HgZn₃SeTe₃ [Pmm2] (+2.25% [100]/[010] shear strain) was studied in HSE06 (remark: without LO-TO splitting), where its top optical phonon equals 192 cm⁻¹.
Mg₄PdGa [I422] was studied in PET-OMat-S (machine-learned potential) (remark: without LO-TO splitting), where its top optical phonon equals 259 cm⁻¹.
Mn₂AlZn [P4/mmm] was studied in PBEsol (remark: without LO-TO splitting), where its top optical phonon equals 361 cm⁻¹.
Ca₄Bi₂O [I4/mmm] was studied in r²SCAN+rVV10 (remark: without LO-TO splitting), where its top optical phonon equals 328 cm⁻¹.
Within PBEsol, WCo [Pmma] (+1.5% (001) biaxial strain) (remark: without LO-TO splitting) is found to have a top optical phonon of 267 cm⁻¹.
Within vdW-DF3-opt1, wurtzite InN [P63mc] (+4.5% shear strain between [1-100] and [0001]) (remark: without LO-TO splitting) is found to have a top optical phonon of 560 cm⁻¹. When InN (F-43m) is measured, the highest zone-centre phonon is 457 cm⁻¹ (film, Raman scattering).
Within r2SCAN, CsAgAlF₆ [C2] (remark: without LO-TO splitting) is found to have a top optical phonon of 616 cm⁻¹.
Within r2SCAN, Zn(AsF₆)F [Imma] (remark: without LO-TO splitting) is found to have a top optical phonon of 770 cm⁻¹.
Within r2SCAN, Al₂CO [I4̄2d] (uniaxial strain ε = +1% along [100]) (remark: without LO-TO splitting) is found to have a top optical phonon of 827 cm⁻¹.
Within PBEsol, CsCuC₂ [P4/mmm] (remark: without LO-TO splitting) is found to have a top optical phonon of 1953 cm⁻¹. When CsCuC2 (P42/mmc) is measured, the highest zone-centre phonon is 1945 cm⁻¹ (powder, Raman).
Ca₂PtRhO₆ [C2/m] was studied in r2SCAN (remark: without LO-TO splitting), where its top optical phonon equals 667 cm⁻¹.
Within r²SCAN+U, AgCoCrF₆ [P3̄1c] (remark: without LO-TO splitting) is found to have a top optical phonon of 576 cm⁻¹.